DFT results

Calculations on Tl2HgSnTe4 (space group I-42m) with r2SCAN meta-GGA yield a volume of 33.9 Å³/atom. In the lab, it shows a volume of 31.54 Å³/atom (175 K, diffraction).

Calculations on IrZn2Sb (space group P6_3cm) with r2SCAN+rVV10 yield a volume of 17.3 Å³/atom.

Calculations on RhAgRu6 (space group P2/m) with r2SCAN meta-GGA yield a volume of 14.0 Å³/atom.

With DFT (PBEsol), we obtain for TlScTe2 (space group R3m) a volume of 30.2 Å³/atom.